{"compound": "Na2HgSe2", "space_group": "I4/mmm", "system": "ε_biax = +1.6% in the (001) plane", "method": "r2SCAN", "static k value": 7.4}
{"compound": "Rb3GaO3", "space_group": "C2/m", "method": "r2SCAN", "static k value": 8.9}
{"compound": "potassium dimolybdate (K2Mo2O7)", "space_group": "P-1", "method": "r2SCAN+rVV10", "static k value": 10.6, "experiment": "static permittivity 9.8 (ceramic, microwave, cold sintered, 94.1% dense)"}
{"compound": "MgCdS2", "space_group": "P-4m2", "method": "r2SCAN", "static k value": 7.5}
{"compound": "LiNbO3-type magnesium metasilicate", "method": "PBEsol", "static k value": 13.4, "experiment": "MgSiO3 (phase not stated): static permittivity 6 (ceramic, at 1 MHz)"}
{"compound": "K2Li2HfTe4", "space_group": "C222", "method": "r2SCAN+D3(BJ)-ATM", "static k value": 9.3}
{"compound": "Li3LaAs2", "space_group": "P-3m1", "method": "r2SCAN", "static k value": 27.2}
{"compound": "MgGaAlS4", "space_group": "I-4", "method": "r2SCAN", "static k value": 7.3}
{"compound": "Nd3MnAlS7", "space_group": "P63", "method": "r2SCAN and HSE06", "static k value": 16.4}
{"compound": "BaBeSiO4", "space_group": "Cm", "method": "r2SCAN", "static k value": 9.1}
{"compound": "MgZr(SO4)3", "space_group": "R3c", "method": "r2SCAN", "remark": "has imaginary modes", "static k value": 7.3}
{"compound": "CuAgAl2Se4", "space_group": "I-4", "method": "PBEsol", "remark": "doubtful", "static k value": 10.0}
{"compound": "zircon-type yttrium orthovanadate", "system": "ε_biax = -3% in the (001) plane", "method": "PBEsol", "static k value": 11.8, "experiment": "unstrained YVO4 (I41/amd): static permittivity 9.9 (polycrystal, microwave dielectric measurement)"}
{"compound": "Ga2TeSeS", "space_group": "Cc", "method": "r2SCAN and r2SCAN+rVV10", "static k value": 10.7}
{"compound": "Ca3CdO4", "space_group": "Pmmm", "system": "-1.5% biaxial strain in the (001) plane, other dimensions held", "method": "PBEsol", "static k value": 15.0}
{"compound": "BaCd2O3", "space_group": "P-3m1", "method": "PBEsol", "remark": "doubtful", "static k value": 24.6}